First-principles data

1. MgRhIrAl [F4̄3m, No. 216]: r2SCAN meta-GGA (remark: metallic, and in good metals electrons carry most of the heat) electronic thermal conductivity κe at room temperature estimated using the Wiedemann-Franz law 310 W/mK, K/G 1.73, longitudinal elastic wave velocity (vl) 5.70 km/s, shear wave velocity 3.25 km/s, mean sound velocity vm 3.62 km/s, Debye temperature (ΘD) 448 K, lower limit of lattice thermal conductivity 1.2 W/mK
2. ScRhSb [F4̄3m, No. 216]: r2SCAN meta-GGA (remark: metallic, and in good metals electrons carry most of the heat) electronic thermal conductivity κe at room temperature estimated using the Wiedemann-Franz law 25 W/mK, K/G 2.54, longitudinal elastic wave velocity (vl) 5.09 km/s, shear wave velocity 2.59 km/s, mean sound velocity vm 2.90 km/s, Debye temperature (ΘD) 315 K, lower limit of lattice thermal conductivity 0.76 W/mK
3. NbW₃ [Fm3̄m, No. 225]: r2SCAN meta-GGA (remark: metallic, and in good metals electrons carry most of the heat) electronic thermal conductivity κe at room temperature estimated using the Wiedemann-Franz law 160 W/mK, K/G 2.25, longitudinal elastic wave velocity (vl) 5.26 km/s, shear wave velocity 2.78 km/s, mean sound velocity vm 3.11 km/s, Debye temperature (ΘD) 365 K, lower limit of lattice thermal conductivity 0.94 W/mK
4. SrMgCu₂Si₂ [P3̄m1, No. 164]: r2SCAN meta-GGA (remark: metallic, and in good metals electrons carry most of the heat) electronic thermal conductivity κe at room temperature estimated using the Wiedemann-Franz law 41 W/mK, K/G 1.48, longitudinal elastic wave velocity (vl) 5.70 km/s, shear wave velocity 3.39 km/s, mean sound velocity vm 3.76 km/s, Debye temperature (ΘD) 425 K, lower limit of lattice thermal conductivity 1.0 W/mK
5. W3Rh5 [Amm2]: r2SCAN meta-GGA (remark: metallic, and in good metals electrons carry most of the heat) electronic thermal conductivity κe at room temperature estimated using the Wiedemann-Franz law 25 W/mK, K/G 1.99, longitudinal elastic wave velocity (vl) 5.80 km/s, shear wave velocity 3.18 km/s, mean sound velocity vm 3.55 km/s, Debye temperature (ΘD) 435 K, lower limit of lattice thermal conductivity 1.1 W/mK
6. TaCo3Ga2 [P-3m1]: r2SCAN meta-GGA (remark: metallic, and in good metals electrons carry most of the heat) electronic contribution to the thermal conductivity (WF law, PBEsol, 300 K) 13 W/mK, K/G 2.13, longitudinal elastic wave velocity (vl) 5.49 km/s, shear wave velocity 2.95 km/s, mean sound velocity vm 3.29 km/s, Debye temperature (ΘD) 422 K, lower limit of lattice thermal conductivity 1.2 W/mK
7. TaPt2 [Cmcm], at 300 K: r2SCAN meta-GGA (remark: metallic, and in good metals electrons carry most of the heat; the lattice part leaves out scattering by electrons, so may be too high) electronic thermal conductivity κe at room temperature estimated using the Wiedemann-Franz law 32 W/mK, phonon thermal conductivity 2.8 W/mK, κL (isotopically pure) 2.8 W/mK, lattice thermal conductivity at a grain size of 100 nm 2.2 W/mK, thermal diffusivity α (lattice only) 1.1 mm²/s, constant-volume volumetric heat capacity ρc_v 2.50 MJ/(m³ K), anharmonic phonon line width in % of frequency (heat-capacity-weighted average) 2.7
8. Hf₄SeS [P6̄m2, No. 187]: r2SCAN meta-GGA (remark: metallic, and in good metals electrons carry most of the heat) electronic thermal conductivity κe at room temperature estimated using the Wiedemann-Franz law 11 W/mK, K/G 1.68, longitudinal elastic wave velocity (vl) 4.56 km/s, shear wave velocity 2.63 km/s, mean sound velocity vm 2.92 km/s, Debye temperature (ΘD) 319 K, lower limit of lattice thermal conductivity 0.74 W/mK
9. vanadium aluminum carbide [R3m, No. 160]: r2SCAN meta-GGA (remark: metallic, and in good metals electrons carry most of the heat) electronic thermal conductivity κe at room temperature estimated using the Wiedemann-Franz law 39 W/mK, K/G 1.37, longitudinal elastic wave velocity (vl) 8.62 km/s, shear wave velocity 5.24 km/s, mean sound velocity vm 5.79 km/s, Debye temperature (ΘD) 757 K, lower limit of lattice thermal conductivity 2.0 W/mK [experiment: V2AlC (211 MAX phase, P63/mmc): transverse speed of sound 4913 m/s, or 4.913 km/s; V2AlC (P63/mmc): longitudinal speed of sound 7.989 km/s (polycrystal, ultrasonic speeds of sound), Debye temperature 658 K (polycrystal, calorimetric, low-temperature heat capacity)]
10. Pd₁₅P₂ [R3̄, No. 148]: r2SCAN meta-GGA (remark: metallic, and in good metals electrons carry most of the heat) electronic thermal conductivity κe at room temperature estimated using the Wiedemann-Franz law 38 W/mK, K/G 5.64, longitudinal elastic wave velocity (vl) 4.30 km/s, shear wave velocity 1.63 km/s, mean sound velocity vm 1.85 km/s, Debye temperature (ΘD) 223 K, lower limit of lattice thermal conductivity 0.69 W/mK
11. kagome Fe₃Sn₂, T/K = 300: r2SCAN meta-GGA (remark: metallic, and in good metals electrons carry most of the heat; the lattice part leaves out scattering by electrons, so may be too high) electronic contribution to the thermal conductivity (WF law, PBEsol, 300 K) 14 W/mK, phonon thermal conductivity along the a axis 2.0 W/mK, phonon thermal conductivity along b 2.0 W/mK, κL along c 1.1 W/mK
12. Ru₅Si₃ [Pbam, No. 55]: r2SCAN meta-GGA (remark: metallic, and in good metals electrons carry most of the heat) electronic thermal conductivity κe at room temperature estimated using the Wiedemann-Franz law 9.7 W/mK, K/G 2.20, longitudinal elastic wave velocity (vl) 6.73 km/s, shear wave velocity 3.58 km/s, mean sound velocity vm 4.00 km/s, Debye temperature (ΘD) 508 K, lower limit of lattice thermal conductivity 1.4 W/mK
13. La₅Ru₂ [C2/c, No. 15]: r2SCAN meta-GGA (remark: metallic, and in good metals electrons carry most of the heat) electronic thermal conductivity κe at room temperature estimated using the Wiedemann-Franz law 2.6 W/mK, K/G 2.82, longitudinal elastic wave velocity (vl) 2.88 km/s, shear wave velocity 1.41 km/s, mean sound velocity vm 1.59 km/s, Debye temperature (ΘD) 152 K, lower limit of lattice thermal conductivity 0.33 W/mK